First-principles data

compound & symmetry & system & experiment & method & result \\
\hline
Cl2 I4 Nb1 Rb2 & C2/m, #12 & - & - & HSE06 hybrid DFT & computed minimum direct band gap 1.72 eV \\
Hf1 O3 Sn1 & R-3c, #167 & spin-unpolarized & - & HSE06 hybrid DFT & computed minimum direct band gap 2.92 eV; ρ 8.40 g cm⁻³ \\
Cs2 K2 Na1 O6 Re1 & C2/m, #12 & - & - & HSE06 hybrid DFT & computed minimum direct band gap 3.44 eV; computed band gap with SOC 3.41 eV; computed smallest direct gap including spin–orbit coupling (SOC) 3.41 eV \\
Cl6 Cr1 H8 N2 & Fm-3m, #225 & - & - & r2SCAN+U+rVV10 & computed minimum direct band gap 0.07 eV \\
F2 K5 O4 P1 & Amm2, #38 & - & - & HSE06 hybrid DFT & computed minimum direct band gap 5.38 eV; computed band gap with SOC 5.37 eV \\
ordered ZnSe$_{0.2}$S$_{0.8}$ & I-4, #82 & - & - & HSE06 hybrid DFT & computed minimum direct band gap 3.21 eV \\
CsSb4O6I & P6/mmm & - & - & HSE06 hybrid DFT & computed minimum direct band gap 3.62 eV; computed band gap with SOC 3.15 eV; computed smallest direct gap including spin–orbit coupling (SOC) 3.49 eV \\
Cu2 Na2 Se1 Te1 & P-6m2, #187 & - & - & r2SCAN meta-GGA & computed minimum direct band gap 0.10 eV; computed band gap with SOC 0.00 eV \\
Ag1 Cu1 Ga1 In1 Te4 & I-4, #82 & - & - & HSEsol & computed minimum direct band gap 1.11 eV; computed band gap with SOC 0.87 eV; ρ 6.09 g cm⁻³; formation energy with respect to competing phases 5 meV/atom \\
Cl6 Fe1 Sc1 Tl1 & C2, #5 & - & - & HSE06 hybrid DFT & computed minimum direct band gap 3.70 eV; computed band gap with SOC 3.67 eV \\
Al2 Ge1 N4 Zn1 & I-42m, #121 & - & - & r2SCANh & computed minimum direct band gap 4.19 eV; computed band gap with SOC 4.18 eV; ρ 4.77 g cm⁻³; formation energy with respect to competing phases 12 meV/atom \\
B4 Mn3 O12 Sr1 & C2, #5 & - & - & HSE06 hybrid DFT & computed minimum direct band gap 1.30 eV \\
Tl3SrCd2F9 & P-3m1 & - & - & HSE06 hybrid DFT & computed minimum direct band gap 5.43 eV; computed band gap with SOC 5.20 eV; computed smallest direct gap including spin–orbit coupling (SOC) 5.26 eV \\
Be1 F4 Yb1 & P2$_{1}$/c, #14 & - & - & r2SCAN meta-GGA & computed minimum direct band gap 0.50 eV; computed band gap with SOC 0.06 eV \\
Na2FeSnO4 & P2/m & - & - & r2SCAN+U & computed minimum direct band gap 1.37 eV; computed band gap with SOC 1.30 eV \\
calcite-type InBO$_{3}$ & R-3c, #167 & - & band gap 5.3 eV (calcite type, powder) & HSE06 hybrid DFT & computed minimum direct band gap 5.19 eV; computed band gap with SOC 4.70 eV \\
Ag1 In1 Te3 Zn1 & Cm, #8 & - & - & r2SCAN+rVV10 & computed minimum direct band gap 0.57 eV \\
As2 Ca1 Mg2 & P-3m1, #164 & - & - & GW (G₀W₀@r2SCAN) & computed minimum direct band gap 2.87 eV; Z factor at the valence band edge 0.77; renormalisation factor Z at the conduction-band minimum 0.79; computed band gap with SOC 2.43 eV; computed smallest direct gap including spin–orbit coupling (SOC) 2.81 eV \\
BaCu2Te2 & Pnma & - & - & HSE06 hybrid DFT & computed minimum direct band gap 1.23 eV \\
Gd2 La2 O7 S3 Si2 & I4$_{1}$/amd, #141 & - & - & HSE06 hybrid DFT & computed minimum direct band gap 3.73 eV \\
C$_{7}$H$_{13}$FeNO$_{9}$ & P-1, #2 & - & - & HSE06 hybrid DFT & computed minimum direct band gap 1.91 eV \\
C3 Hf3 N9 Sc1 & P2$_{1}$, #4 & - & - & r2SCAN+rVV10 & computed minimum direct band gap 2.68 eV \\
F6 K1 Rh1 Zn1 & Imma, #74 & - & - & r2SCAN meta-GGA & computed minimum direct band gap 1.84 eV \\
Bi2 Ce1 Cs3 Se6 & C2/m, #12 & - & - & HSE06 hybrid DFT & computed minimum direct band gap 2.58 eV \\
defect chalcopyrite HgIn$_{2}$Se$_{4}$ & - & - & band gap 1.45 eV & vdW-DF3-opt2 & computed minimum direct band gap 0.41 eV \\
Be1 Ge1 N2 & Pna2$_{1}$, #33 & - & Be1 Ge1 N2 (Pmc21): band gap 4.9 eV (powder, diffuse reflectance) & HSE06 hybrid DFT & computed minimum direct band gap 5.03 eV; computed band gap with SOC 5.03 eV \\
Ag1 La1 O8 Se2 & P-1, #2 & - & - & HSE06 hybrid DFT & computed minimum direct band gap 4.54 eV; computed band gap with SOC 4.20 eV \\
Fr2LiCeBr6 & Fm-3m & - & - & HSE06 hybrid DFT & computed minimum direct band gap 4.80 eV \\
CsLi3Y2S5 & Cmcm & - & - & HSE06 hybrid DFT & computed minimum direct band gap 3.66 eV; computed band gap with SOC 3.50 eV \\
BiAlSCl4 & I-4 & - & - & HSE06 hybrid DFT & computed minimum direct band gap 3.78 eV; computed band gap with SOC 2.62 eV; computed smallest direct gap including spin–orbit coupling (SOC) 2.66 eV \\
Tl10Hg3Cl16 & I4/m & - & - & HSE06 hybrid DFT & computed minimum direct band gap 3.34 eV; computed band gap with SOC 3.26 eV; computed smallest direct gap including spin–orbit coupling (SOC) 3.28 eV \\
Ga2 Mg1 S2 Se2 & C2, #5 & - & - & HSE06 hybrid DFT & computed minimum direct band gap 3.31 eV; computed band gap with SOC 3.24 eV \\